Computed values

Crystal	Symmetry	Theory	Remark	Result	experiment
Hf2ZrN4	Cmcm	r2SCAN, harmonic	-	ratio of the lowest phonon gap's upper edge to its lower (1 if there is no gap) by r2SCAN 1; zero-point energy by r2SCAN 67.3 meV per atom; vibrational entropy at 298 K by r2SCAN 138.6 J/(mol K)	-
AuPdSn	P4/nmm	PBEsol+DMFT	-	electronic heat capacity coefficient γ 3.048 mJ/(mol K²)	-
monoclinic VZnCd₂Ga₃	#12	PBEsol+DMFT	-	electronic heat capacity coefficient γ 6.384 mJ/(mol K²)	-
tetragonal YCoGe	#129	DFT-r2SCAN	-	energy above hull 7 meV/atom; cohesive energy 4.89 eV/atom; states at Fermi level 0.32 per eV per atom; unenhanced Sommerfeld coefficient 2.28 mJ/(mol K²); density 6.56 g/cm³	YCoGe (Pnma): Sommerfeld coefficient = 6.6 mJ/(mol K²) (below 10 K, from the specific heat, on a single crystal)
Ca3Mg2In2	Immm	DFT-r2SCAN	-	energy above hull 43 meV/atom; cohesive energy 2.42 eV/atom; states at Fermi level 0.41 per eV per atom; unenhanced Sommerfeld coefficient 6.72 mJ/(mol K²); density 3.26 g/cm³	-
tetragonal Hf₂PdCu₃Al₂	#115	DFT-r2SCAN	-	energy above hull 16 meV/atom; cohesive energy 4.95 eV/atom; states at Fermi level 0.23 per eV per atom; unenhanced Sommerfeld coefficient 4.24 mJ/(mol K²); density 9.75 g/cm³; formation energy with spin-orbit coupling -0.484 eV/atom	-
orthorhombic Ti₂AlB₂	#65	DFT-r2SCAN	-	energy above hull 24 meV/atom; cohesive energy 5.89 eV/atom; states at Fermi level 0.33 per eV per atom; unenhanced Sommerfeld coefficient 3.90 mJ/(mol K²); density 4.23 g/cm³	-
tetragonal Sr₂GdCu₂IrO₈	#123	DFT-r2SCAN	-	energy above hull 48 meV/atom; cohesive energy 5.23 eV/atom; states at Fermi level 0.33 per eV per atom; unenhanced Sommerfeld coefficient 10.9 mJ/(mol K²); density 7.56 g/cm³; formation energy with spin-orbit coupling -2.013 eV/atom	-
cubic Y₃ScPt₄Sb₄	#215	PET-OMAD-S (machine-learned potential)	-	mean linear thermal expansion coefficient at 300 K 9.272 10⁻⁶/K; mean Grüneisen parameter at 300 K 1.665; heat capacity at constant pressure at 300 K 291.5 J/(mol K); entropy at 298.15 K 455.3 J/(mol K)	-
G-type lanthanum disilicate (La2Si2O7)	-	DFT-r2SCAN	-	vibrational entropy (50 K) 18 J/(mol K); vibrational entropy (100 K) 59 J/(mol K); vibrational entropy (200 K) 143 J/(mol K); vibrational entropy (298 K) 212 J/(mol K); vibrational entropy (600 K) 366 J/(mol K); vibrational entropy (1000 K) 496 J/(mol K)	-
μ-Ta₇Fe₆	-	DFT-r2SCAN	-	energy above hull 0.0 meV/atom; cohesive energy 6.53 eV/atom; states at Fermi level 0.72 per eV per atom; unenhanced Sommerfeld coefficient 22.1 mJ/(mol K²); density 13.8 g/cm³; formation energy with spin-orbit coupling -0.096 eV/atom	-
ScCuAg	P4/nmm	DFT-r2SCAN	-	energy above hull 19 meV/atom; cohesive energy 3.85 eV/atom; states at Fermi level 0.34 per eV per atom; unenhanced Sommerfeld coefficient 2.40 mJ/(mol K²); density 7.16 g/cm³	-
tetragonal ordered Ta₀.₂₅Nb₀.₇₅C	#139	PBEsol+DMFT	-	electronic heat capacity coefficient γ 1.724 mJ/(mol K²)	-
Sc2ZrRh5Ge2	P4/mbm	DFT-r2SCAN	-	energy above hull 91 meV/atom; cohesive energy 5.76 eV/atom; states at Fermi level 0.35 per eV per atom; unenhanced Sommerfeld coefficient 8.3 mJ/(mol K²); density 8.58 g/cm³	-
V3CrNi12	P4/mmm	DFT-r2SCAN	-	energy above hull 40 meV/atom; cohesive energy 4.71 eV/atom; states at Fermi level 0.77 per eV per atom; unenhanced Sommerfeld coefficient 29.0 mJ/(mol K²); density 8.59 g/cm³	-
tetragonal LaScSi	#129	DFT-r2SCAN	-	energy above hull 0.0 meV/atom; cohesive energy 4.91 eV/atom; states at Fermi level 0.60 per eV per atom; unenhanced Sommerfeld coefficient 4.20 mJ/(mol K²); density 4.59 g/cm³	-
cubic Cu₆Sn₄Si₆P₁₂S	#217	r2SCAN, harmonic, at constant volume	-	harmonic heat capacity at 298 K by r2SCAN 626 J/(mol K)	-
tetragonal Cu₄CoS₄	#121	DFT-r2SCAN	-	energy above hull 36 meV/atom; cohesive energy 3.88 eV/atom; states at Fermi level 0.12 per eV per atom; unenhanced Sommerfeld coefficient 2.43 mJ/(mol K²); density 4.97 g/cm³	-
Ca12Pd6Bi	Im-3	DFT-r2SCAN	-	energy above hull 82 meV/atom; cohesive energy 3.30 eV/atom; states at Fermi level 0.51 per eV per atom; unenhanced Sommerfeld coefficient 22.8 mJ/(mol K²); density 4.04 g/cm³; formation energy with spin-orbit coupling -0.557 eV/atom	-
amorphous B₂O₃-BaO-Al₂O₃ (molar ratio 61:30:9)	-	r2SCAN+rVV10	a learned potential made the glass	vibrational entropy at 300 K 1.90 k_B per atom; zero-point energy 113 meV/atom	-
Tl2HgCd3Te5	Cm	r2SCAN+rVV10, quasi-harmonic to first order, at constant pressure, with the electrons' part, if any	-	heat capacity at constant pressure at 300 K by r2SCAN 272 J/(mol K)	-
hexagonal TiV₃C₂N₂	#187	PBEsol+DMFT	-	electronic heat capacity coefficient γ 33.704 mJ/(mol K²)	-
amorphous Ni₀.₅B₀.₃₅Ta₀.₁₅	-	DFT-r2SCAN	a learned potential made the glass	states at Fermi level 0.49 per eV per atom; bare Sommerfeld coefficient 1.4 ×10⁻⁴ k_B/K per atom	-
orthorhombic BeMnAl₂O₆	#62	a learned potential, quasi-harmonic to first order, at constant pressure, without any electrons' part, on a structure that the potential relaxed and DFT didn't	-	heat capacity at constant pressure at 300 K by a learned potential 157 J/(mol K)	-